Simulation summary

compound  space group  observed  theory  result
Rb2LiPdBr6  R-3m  -  r2SCAN+rVV10  formation energy relative to the convex hull 37 meV per atom; cohesive energy per atom 2.96 eV/atom; density of states at the Fermi level 0.21 per eV per atom; Sommerfeld parameter γ from the bare DOS at E_F 5.0 mJ/(mol K²); mass per unit volume 4.42 g/cm³
monoclinic Ba2MgGa2P4  C2/m, No. 12  -  DFT (r2SCAN)  Cv (T = 50 K) 68.4 J/(mol K); Cv (T = 100 K) 135.9 J/(mol K); Cv (T = 200 K) 191.7 J/(mol K); Cv (T = 298 K) 207.9 J/(mol K); Cv (T = 600 K) 220.5 J/(mol K); Cv (T = 1000 K) 223.2 J/(mol K)
Co5Ru  Cm  -  DFT (r2SCAN)  formation energy relative to the convex hull 114 meV per atom; cohesive energy per atom 4.87 eV/atom; density of states at the Fermi level 0.65 per eV per atom; Sommerfeld parameter γ from the bare DOS at E_F 9.18 mJ/(mol K²); mass per unit volume 9.69 g/cm³
BiTe  P-3m1  standard entropy = 106.7 J/(mol K) (powder, 298 K, EMF of concentration cells)  r2SCAN+rVV10  phonon contribution to the entropy (T = 50 K) 23.6 J/(mol K); phonon contribution to the entropy (T = 100 K) 50.6 J/(mol K); phonon contribution to the entropy (T = 200 K) 83.0 J/(mol K); phonon contribution to the entropy (T = 298 K) 102.6 J/(mol K); phonon contribution to the entropy (T = 600 K) 137.2 J/(mol K); phonon contribution to the entropy (T = 1000 K) 162.6 J/(mol K)
ZnV2O6  P-1  -  DFT (r2SCAN)  phonon contribution to the entropy (T = 50 K) 8.1 J/(mol K); phonon contribution to the entropy (T = 100 K) 36.9 J/(mol K); phonon contribution to the entropy (T = 200 K) 105.3 J/(mol K); phonon contribution to the entropy (T = 298 K) 163.8 J/(mol K); phonon contribution to the entropy (T = 600 K) 293.4 J/(mol K); phonon contribution to the entropy (T = 1000 K) 401.4 J/(mol K)
monoclinic HfZrS3  C2/m, No. 12  -  DFT (r2SCAN)  formation energy relative to the convex hull 8 meV per atom; cohesive energy per atom 6.00 eV/atom; density of states at the Fermi level 0.43 per eV per atom; Sommerfeld parameter γ from the bare DOS at E_F 5.10 mJ/(mol K²); mass per unit volume 6.02 g/cm³; formation energy E_f calculated with spin–orbit coupling (SOC) -1.816 eV/atom
tetragonal Y2Rh3GaSi4  P-4m2, No. 115  -  DFT (r2SCAN)  formation energy relative to the convex hull 73 meV per atom; cohesive energy per atom 5.56 eV/atom; density of states at the Fermi level 0.40 per eV per atom; Sommerfeld parameter γ from the bare DOS at E_F 9.4 mJ/(mol K²); mass per unit volume 6.65 g/cm³
hexagonal Ca6Pd2Si  P-62m, No. 189  -  DFT (r2SCAN)  formation energy relative to the convex hull 75 meV per atom; cohesive energy per atom 3.29 eV/atom; density of states at the Fermi level 0.60 per eV per atom; Sommerfeld parameter γ from the bare DOS at E_F 12.69 mJ/(mol K²); mass per unit volume 3.23 g/cm³